Simulation summary

formula, space group, case, theory, remark, average volume per atom [Å³/atom], expt.
Sc₂Te₃ (scandium(III) telluride), Immm, -, HSE06, -, 30.6, "Sc2Te3 (Fddd): volume = 29.41 Å³/atom (298 K, diffraction)"
K₄NiAs₂, R3̄m, -, r2SCAN+rVV10, -, 34.3, -
In2HfO5, Cmcm, -, r2SCAN+D3(BJ)-ATM, -, 14.2, -
Na₃Ba₃Sb₂Bi, P6̄2m, -, optB88-vdW, -, 35.6, -
Pb₂ZrTiO₆ (PZT 50/50), P4mm, -, PBE0, -, 13.8, -
Se₆S, C2, -, HSE06, -, 34.4, -
GdYb₂VO₆, C2/m, -, r2SCAN+U, -, 12.8, -
Cd₃Zn₂Se₃STe, Cm, -, r²SCAN, -, 26.6, -
Y₂Co₂Al, Immm, -, r²SCAN, -, 19.1, -
Mo₂P₄O₁₅, P2₁, -, r2SCAN+U, -, 13.8, -
ScAgCuGa, F-43m, -, LDA, -, 15.2, -
In₂Al₂PAs₃, P3m1, -, HSE06, -, 24.9, -
Pt₂P₃N, P2₁, -1.5% uniaxial strain along [010], r²SCAN, -, 14.1, -
CdHg₂Zn₂Se₅, R3m, -, vdW-DF2, -, 30.3, -
Tl6MoO12, R-3, -, r²SCAN, -, 13.6, -
TaPt₂Se₄Te₂, C2/m, -, rVV10, -, 25.2, -
ScMo5, C2/m, +1.5% biaxial strain in the (001) plane, r2SCAN+SOC, -, 16.6, -
Y2SiO4S, Pbcm, -, r²SCAN, -, 14.0, -
Ta₄Ru₂NiAl₉, P4mm, -3% biaxial strain in the (001) plane, HSE06, -, 14.9, -
Mn₆CN₂, P3̄1m, at 5 GPa, r²SCAN, doubtful, 9.8, -
Mg₂ZrS₄, C2/m, -, PBEsol, -, 22.4, -
AgInTe₂O₈, C2/m, -1.5% biaxial strain in the (001) plane, r2SCAN+SOC, -, 15.8, -
SnHg5S3TeSe2, Cm, -, r²SCAN, -, 25.4, -
PtAu₂InBi, P3m1, -, HISS, -, 24.6, -
ScTiSn, P4/nmm, -, r²SCAN, -, 21.6, -
Ti₄MoWAl₆, C2/m, -, PET-OMAD-S (machine-learned potential), -, 15.4, -
InBiO₄, Cmmm, +0.75% biaxial strain in the (001) plane, HISS, -, 13.0, -
Ti₃Te, Pm3̄n, +1% uniaxial strain along [001], r²SCAN, -, 17.5, -
Ba₂RhPd₄Sb₃, P4̄m2, -, r²SCAN, -, 23.4, -
gamma-cesium lead triiodide, Pnma, -0.75% biaxial strain in the (001) plane, r²SCAN, -, 46.2, "unstrained CsPbI3 (Pnma): volume = 47.46 Å³/atom (295 K, diffraction)"
alpha-NbPd₃, -, at 4 GPa, PET-MAD-S 1.6 (machine-learned potential), -, 15.0, NbPd3 (I4/mmm) at ambient pressure: volume = 14.90 Å³/atom (diffraction)
Ti₄CBi₂, I4/mmm, -, r²SCAN, -, 18.7, -